First-principles data

| Formula | Space group | System | Method | Calculated band gap [eV] | lab value |
|---|---|---|---|---|---|
| Cu₃NbSe₂S₂ | F4̄3m | - | hybrid DFT (HSE06) | 2.3 | - |
| AlGeTe₃ | P1̄ | - | hybrid DFT (HSE06) | 0.9 | - |
| α-GeTe | R3m | start: r²SCAN | GW (G0W0@r2SCAN) | 0.8 | band gap 0.6 eV (distorted rock salt) |
| Pb₂PdCl₆ | C2/m | - | hybrid DFT (HSE06) | 2.9 | - |
| B1 lithium chloride | - | - | HSE06@PBE | 7.9 | band gap 9.4 eV (NaCl structure) |
| CuSc2InS4 | Cmcm | - | r2SCAN+rVV10 | 0.2 | - |
| In4Al2P5As | Pmm2 | - | hybrid DFT (HSE06) | 2.0 | - |
| Rb₂MgHgBr₆ | C2/m | - | r2SCAN+rVV10 | 2.2 | - |
| ordered YSb₀.₇₅P₀.₂₅ | Pm3̄m | - | DFT-PBEsol | 0.0 | - |
| Ba₄SO₃ | Pm3̄m | - | HSE06@PBE | 3.2 | - |
| Y₂Th₂O₇ | R3̄m | - | hybrid DFT (HSE06) | 5.7 | - |
| D019 Ti₃In | - | - | BLYP | 0.0 | - |